Computed values

According to r2SCAN+SOC, orthorhombic BaSbAs (No. 38) (at 1.5 GPa) has a volume of 32 Å³/atom.

According to HSE06, Mg2Sc6O (Fm-3m) has a volume of 21 Å³/atom.

According to vdW-DF2, rhombohedral osmium fluoride (OsF6) (No. 148) has a volume of 13 Å³/atom. Experimentally, OsF6 (Pnma) has a volume of 14.16 Å³/atom (diffraction).

At the LAK level, cubic perovskite BaIrO3 shows a volume of 14 Å³/atom. Experiment gives it a volume of 13.79 Å³/atom (diffraction).

At the r2SCAN level, hexagonal intermetallic BaCuAg (No. 187) shows a volume of 27 Å³/atom.

According to r2SCAN, PbMnWO6 (P312) has a volume of 13 Å³/atom.

According to r2SCAN, Si2N2O (Cmc21) has a volume of 12 Å³/atom. In experiments on it, the volume is 11.81 Å³/atom (diffraction).

According to r2SCAN, La11Pd4Ge6 (C2/m) has a volume of 28 Å³/atom.

At the r2SCAN level, tetragonal intermetallic NbCo3Al2 (No. 123) shows a volume of 12 Å³/atom.

According to rev-vdW-DF2, rhombohedral cobalt oxide (CoO2) (No. 166) has a volume of 10 Å³/atom. Experiment gives CoO2 (Cm) a volume of 10.12 Å³/atom (diffraction).

At the r2SCAN level, triclinic NaCm(SeO4)2 (No. 2) shows a volume of 14 Å³/atom.

At the r2SCAN+rVV10 level, orthorhombic Tl5NbS4Cl2 (No. 38) shows a volume of 31 Å³/atom.